Computed values

| compound | space group | system | method | SCPH atomic volume at 300 K using a machine learning interatomic potential [A^3/atom] | lattice vibrational entropy at T = 300 K (SCPH, ML force field) [J/(mol K)] | observed |
|---|---|---|---|---|---|---|
| NaAgBr2 | R-3m | temperature: 300 | PET-OMAD, anharmonic (SCPH), at 300 K (on a structure that the potential relaxed and DFT didn't) | 25.18 | 190.4 | - |
| NaPd$_{2}$H$_{2}$ | P$\bar{3}$m1 | temperature: 300 | PET-MAD, anharmonic (SCPH), at 300 K (on a structure that the potential relaxed and DFT didn't) | 11.61 | 126.0 | - |
| LiGaGeO$_{4}$ | I$\bar{4}$ | temperature: 300 | PET-MAD, anharmonic (SCPH), at 300 K, on a structure that the potential relaxed and DFT didn't | 12.73 | 121.8 | LiGaGeO4 (R-3): volume = 12.41 Å³/atom (diffraction) |
| NaAg$_{2}$YCl$_{6}$ | R$\bar{3}$ | temperature: 300 | PET-OMAD, anharmonic (SCPH), at 300 K (on a structure that the potential relaxed and DFT didn't) | 26.17 | 424 | - |